Simulation summary

1. monoclinic Cu1 Nb2 O6 in C2, No. 5: r2SCAN nearest-neighbour bond length d(Nb–O) 1.83 angstrom, nearest-neighbour bond length d(Cu–O) 1.97 angstrom
2. orthorhombic Al1 As1 In1 P1 in Pmc21, No. 26: PBEsol formation energy from the elements -0.34 eV atom⁻¹
3. rhombohedral C4 N1 Sc8 in R-3m, No. 166: r2SCAN nitrogen electric field gradient (Vzz) -1.31 ×10²¹ V/m², N quadrupolar asymmetry parameter ηQ 0.00, magnitude of e²qQ/h at the N site 0.648 MHz, highest NQR transition frequency for N 0.486 MHz
4. Cd2Sn3O8 in C2/m: r2SCAN lowest zone-centre optic mode frequency (negative when imaginary) 95.11 cm^-1, average ε∞ 3.967, static refractive index n(0) averaged over directions 1.992
5. Ra2LuBiO6 in Fm-3m: LDA formation energy from the elements -2.77 eV atom⁻¹
6. Pt5Ga3 in Pbam: r2SCAN ρλ along the worst axis 24.6 ×10⁻¹⁶ Ω m²
7. tetragonal Be1 S4 Zn3 in I-42m, No. 121: MACE-MPA-0 (machine-learned potential) elastic constant C44 54.77 GPa, largest normal-mode wavenumber at the simulation cell's Brillouin-zone center 474.9 cm^-1, Poisson's ratio (Voigt–Reuss–Hill average) 0.284, speed of sound (longitudinal, polycrystalline) 5.880 km/s, speed of sound (shear waves, polycrystal) 3.227 km/s, elastic Debye temperature θD 404.1 K
8. rhombohedral Mo1 O12 Sc6 in R-3, No. 148: r²SCAN shifted to the HSE06 gap refractive index perpendicular to the c axis at 589 nm 2.30, refractive index nc at 589 nm 2.26
9. hexagonal Pt1 Si1 in P63/mmc, No. 194: r2SCAN plasma energy ħω_p 7.55 eV, vF,rms 10.6 ×10⁵ m/s, resistivity–mean free path product (ρλ) 9.32 ×10⁻¹⁶ Ω m², minimum unscreened plasma frequency 6.24 eV, ωp,max 8.13 eV, ρ × λ (best axis) 8.07 ×10⁻¹⁶ Ω m² [experimental value: Pt1 Si1 (Pnma): plasma energy = 3.69 eV (film, IR ellipsometry)]
10. Mg2TaN3 in C2/m, (10-1) surface, ending in Mg2TaN3 over Mg2TaN3: r2SCAN computed band gap energy at the crystal face 1.54 eV
11. ZnAl2O4 spinel in Fd-3m, Zn vacancy: HSE06 full width at half maximum of the emission band at 300 K for electron capture at charge -1 0.79 eV
12. trigonal Ge1 Ni6 Zr2 in P-3m1, No. 164: r2SCAN width of the energy range where the principal components of Re ε differ in sign 0.00 eV, ⟨ε2^inter⟩ (800–2500 nm) 44
13. Fd-3m La2Hf2O7(110) on I4mm BaSrTi2O6(100) [perovskite (110)]: r²SCAN+rVV10 with HSE06 band edges band offset VBM(La2Hf2O7) − VBM(BaSrTi2O6) 0.13 eV, band offset CBM(La2Hf2O7) − CBM(BaSrTi2O6) 2.73 eV
14. In4Al2P5Sb in P1, Si substituting for P (site 5 of 5), 1 in 10: r²SCAN+rVV10 (remark: doubtful: the k-mesh, or the interpolation on it, may be too coarse) computed largest energy gap near the Fermi level 0.611 eV
15. trigonal Br6 Na1 Rb1 U1 in P-31c, No. 163: r²SCAN+U nearest-neighbour bond length d(U–Br) 2.80 angstrom, nearest-neighbour bond length d(Na–Br) 2.97 angstrom, nearest-neighbour bond length d(Rb–Br) 3.45 angstrom
16. tetragonal Li1 P1 S4 Zn1 in I-4, No. 82: r2SCAN highest polar longitudinal optical phonon frequency 585 cm^-1